formula & space group & system & theory & remark & theoretical bandgap energy [eV] & experiment \\
\hline
CsFe$_2$O$_4$ & I-4 & - & DFT (r2SCAN) & - & 0.06 & - \\
LiLaGeS$_4$ & Ama2 & - & hybrid DFT (HSE06) & - & 3.10 & - \\
NiZrP$_2$ & P4/nmm & - & DFT (PBE) & - & 0.00 & - \\
CaGaSnH & P3m1 & - & HSE06@PBE & - & 0.75 & - \\
Al3BN2P2 & P-4m2 & +1.6% uniaxial strain along [001] & TPSS & - & 0.23 & - \\
rock-salt BaTe & Fm-3m & +0.75% uniaxial strain along [001] & GW (G₀W₀@PBE) & - & 2.48 & - \\
B$_8$Se$_{12}$S$_3$I$_6$ & P2$_1$/m & - & hybrid DFT (HSE06) & - & 2.06 & - \\
3C-gallium(III) phosphide & - & - & GW (G₀W₀@PBE) & - & 2.10 & band gap = 2.2 eV (p-type) \\
lead diiodide & Pnma & - & r2SCAN+rVV10 & - & 2.56 & PbI2 (P-3m1): band gap = 2.5 eV (earlier measurements by other methods) \\
TbBiNb$_2$O$_8$ & C2 & - & hybrid DFT (HSE06) & 4f levels left out & 4.05 & - \\
ZrGa$_3$ (100) surface & I4/mmm & 3.9 Å slab & vdW-DF-cx & - & 0.00 & - \\
TlInBr$_4$Cl$_2$ & C2 & - & hybrid DFT (HSE06) & - & 2.75 & - \\
Ta$_2$NbN$_3$ & R32 & (0001) biaxial strain, ε = +2.4% & DFT (r2SCAN) & - & 0.00 & - \\
V$_3$CdN & Pm-3m & - & DFT (r2SCAN) & - & 0.00 & - \\
MgBeGeSe$_4$ & I-4 & - & hybrid DFT (HSE06) & - & 2.62 & - \\
BaCe$_3$N & Pm-3m & - & DFT (PBE) & - & 0.00 & - \\
AlBAs2 & P-4m2 & at 2 GPa & HSE06@PBE & - & 1.28 & - \\
YTi2Ge & Cmcm & - & DFT (PBE) & - & 0.00 & - \\
Li$_6$Dy$_4$S$_9$ & P3m1 & - & DFT (r2SCAN) & 4f levels left out & 1.20 & - \\
sodium lutetium double tungstate & P2 & - & DD-r2SCANH with spin-orbit coupling & - & 5.78 & - \\
SrHg$_2$ZnO$_4$ & I4/mcm & - & hybrid DFT (HSE06) & - & 3.08 & - \\
Hg$_2$UO$_4$ & C2/m & - & hybrid DFT (HSE06) & - & 1.86 & - \\
K$_2$Ni$_2$VS$_4$ & P4$_2$/mcm & - & DFT (r2SCAN) & - & 0.00 & - \\
CeHfO$_4$ & P4/nmm & 2/2 superlattice & DFT (PBE) & - & 1.92 & - \\
Li2MgPt4Zn & P4/mmm & - & DFT (r2SCAN) & - & 0.00 & - \\
TiSiC$_2$ & R3m & - & DFT (LDA) & - & 1.22 & - \\
LaBiAl2O6 & I-42m & +3.6% biaxial strain in the (001) plane, other dimensions held & SCAN & - & 2.65 & - \\
NbW$_2$Mo & P4mm & - & DFT (PBEsol) & - & 0.00 & - \\
LuBr3 & P63/mmc & - & hybrid DFT (HSE06) & - & 3.86 & - \\
monoclinic NaSbS2 & C2/c & - & hybrid DFT (HSE06) & - & 1.21 & band gap = 1.73 eV (monoclinic, powder, 300 K, UV-Vis diffuse reflectance) \\
Hf$_2$N$_2$Te & I4/mmm & - & DFT (r2SCAN) & - & 0.00 & - \\
Na3La5Sb6 & R3 & - & hybrid DFT (HSE06) & - & 0.67 & - \\